Reported measurements

[lab-measured] Zr5Ga3 (hexagonal D8_8, P63/mcm, 16 atoms per cell): unit-cell volume = 319.7 Å³
[lab-measured] BaNa2Si4 (Ima2, 56 atoms per cell, 296 K, diffraction): unit-cell volume = 1468 Å³
[lab-measured] Ce3Bi4Pd3 (cubic Y3Sb4Au3 type, I-43d, 40 atoms per cell, XRD): unit-cell volume = 1018 Å³
[lab-measured] Cs3Mo2Br9 (P63/mmc, 28 atoms per cell, diffraction): unit-cell volume = 925.8 Å³
[lab-measured] FeAl2O4 (cubic normal spinel, Fd-3m, 56 atoms per cell, 300 K, powder X-ray diffraction): unit-cell volume = 543 Å³
[lab-measured] NdSi2Ag2 (I4/mmm, Z = 2, diffraction): unit-cell volume = 189.7 Å³
[lab-measured] Ti3AlN (cubic, Pm-3m, Z = 1): unit-cell volume = 69.53 Å³
[lab-measured] SnSb2Te4 (R-3m, hexagonal axes, 21 atoms per cell, X-ray diffraction): unit-cell volume = 665 Å³